First-principles data

* LuSbO4 (I41/a): r2SCAN (remark: doubtful: two programs disagree under PBEsol; without LO-TO splitting) highest-frequency Γ mode without LO–TO splitting 740 cm^-1
* IrCu (P63/mmc, hexagonal), NSP calculation: r2SCAN volume 13.1 A^3/atom
* Mn2FeIn (F-43m, cubic): r2SCAN (remark: not the ground state) lowest optical-branch frequency at the BZ center (negative for an imaginary mode) 142.8 cm^-1
* tetragonal perovskite SrHfO3, Ir_Sr, site fraction 1/6: LDA net magnetic moment of the simulation cell (spin only) 3.002 Bohr magnetons, largest atomic spin magnetic moment 2.217 Bohr magnetons
* C8H17N5O2 (P-1, triclinic): r2SCAN+rVV10 conduction-band effective mass 8.20 m_0
* Na2CaZrO4 (P2/m, monoclinic): r2SCAN ⟨V_Bader⟩(Na) 8.3 Å^3, ⟨V_Bader⟩(Ca) 11.2 Å^3, ⟨V_Bader⟩(Zr) 10.4 Å^3, ⟨V_Bader⟩(O) 16.2 Å^3
* La5P4Se (Immm, orthorhombic): r2SCAN+rVV10 incompressibility 78 GPa
* AlPSe4 (C2/c, monoclinic): HSE06 calculated min. direct gap 2.39 eV, calculated band gap with SOC 2.29 eV
* Pd3AuSn6 (R-3m): PET-OMat-S (machine-learned potential) G_Hill 16.42 GPa, Hill-averaged Young's modulus 46.00 GPa, single-crystal elastic constant C11 93.19 GPa, single-crystal elastic constant C12 75.63 GPa, single-crystal elastic constant C13 59.44 GPa, single-crystal elastic constant C33 121.9 GPa
* sulvanite (Cu3VS4): revPBE+D3 calculated band gap 1.09 eV; vs expt.: band gap 1.55 eV (powder, optical spectroscopy)
* In2Ge2O7 (Fd-3m, cubic): r2SCAN calculated min. direct gap 2.13 eV; vs expt.: In2Ge2O7 (C2/m): band gap 4.43 eV
* SrCeAsP (R3m): r2SCAN+rVV10 heat of formation -1.51 eV per atom
* Co2CuSi2 (P4/mbm, tetragonal): r2SCAN σ_abs/V for a small spherical nanoparticle in water at λ = 400–700 nm 15 μm²/μm³, σ_abs/V for a small spherical nanoparticle in water at λ = 700–1350 nm 6.0 μm²/μm³
* In2GeF6 (P-3m1): HSE06 calculated band gap 4.51 eV
* TiAuAl (P63/mmc, hexagonal): r2SCAN d ln M/d ln V 2.23, K 134 GPa
* CsWO2F3 (Imma): r2SCAN shifted to the HSE06 gap n(0) 1.65, optical dielectric constant 2.72, refractive index at 589 nm 1.67, optical anisotropy Δn in the long-wavelength limit 0.188, birefringence at 589 nm 0.205, Abbe number 46
* Sc4GeTe4 (C2/m, monoclinic): r2SCAN phonon mean free path at which the normalized cumulative κ_L reaches 0.5 (BTE with r2SCAN, T = 300 K) 58.4 nm, fractional four-phonon contribution to the inverse lifetime of heat-carrying phonons at 300 K from Boltzmann transport theory at the r2SCAN level 5.0 %
* LaCoGe3(101) surface (I4mm, tetragonal), terminated by half a plane of La over Ge: r2SCAN WF 2.99 eV
* CaCuAg2Al2 (Cmmm, orthorhombic): r2SCAN calculated band gap 0.00 eV
* ReRu2Ir5 (P4/mmm): r2SCAN incompressibility 373 GPa
* Co2NiAl (I-4m2, tetragonal): r2SCAN ω_p 6.73 eV, rms electron group velocity at E_F 5.16 ×10⁵ m/s, resistivity–mean free path product (ρλ) 8.11 ×10⁻¹⁶ Ω m², lowest plasma frequency ω_p 6.67 eV, highest plasma frequency ω_p in any direction 6.76 eV, product of resistivity and electron mean free path along the most favourable axis 7.62 ×10⁻¹⁶ Ω m²
* Sr2Bi2O5 (P21/m, monoclinic), calculated at 300 K: r2SCAN κ_L ∥ a (within one 100 nm grain) 1.4 W/m-K, intragranular κ_lat along the b axis (grain size 100 nm) 2.4 W/m-K, grain-interior phonon thermal conductivity parallel to c at 100 nm grain size 2.5 W/m-K
* orthorhombic Bi2S3: HSE06+D3 shear modulus (isotropic average) 26.1 GPa, isotropic Young's modulus 65.5 GPa, Poisson's ratio of a randomly oriented polycrystal 0.256, single-crystal elastic constant C11 64.3 GPa, single-crystal elastic constant C12 27.3 GPa, single-crystal elastic constant C13 23.0 GPa; vs expt.: Young's modulus 41.5 GPa
* crystalline ZrAlN2 on an a-HfO2 substrate, with 7 O/nm² at the interface: r2SCAN (remark: a learned potential made the glass; this method failed its lab check) EWF 5.585 eV
* Ag2BaSnSe4(001) [I222] on top of ZnGa2S4(100) [I-4]: r2SCAN+rVV10 ideal work of separation (W_sep) 0.17 J m-2, shortest nearest-neighbor distance across the interface 2.85 Å, interfacial dipole energy 0.24 eV
* Sr6Ca2Mn5Fe3O24 (P2): HSE06 calculated single-spin-channel band gap 2.08 eV
* La12InGe5 (Immm): r2SCAN net magnetic moment μ 0.00 Bohr magnetons per atom
* VPd3Pt4 (I4/mmm, tetragonal): r2SCAN + spin-orbit coupling orbital moment μ_L of V with magnetisation parallel to [110] 0.066 Bohr magnetons, orbital moment μ_L of V with magnetisation parallel to [1 −1 0] 0.070 Bohr magnetons
* K2Fe(SeO4)2·2H2O (P-1, triclinic): r2SCAN+U crystallographic density D_x 3.15 g/cc
* CaCuHg2F8 (P-1): r2SCAN shifted to the HSE06 gap absorption threshold for vertical transitions at α = 1 μm⁻¹ 4.51 eV, calculated offset of the absorption onset above the band gap 0.48 eV, absorption threshold for vertical transitions at α = 10 μm⁻¹ 6.23 eV, linear absorption coefficient (direct transitions, 589 nm) 0.00 per μm, ideal solar conversion efficiency of a 0.5 micron thick PV cell without phonon-assisted absorption 0.0 %
* SrPtZn2Ga (Imm2): LDA calculated band gap 0.00 eV
* Rh2FeAl (P4/mmm, tetragonal): r2SCAN volume 13.3 A^3/atom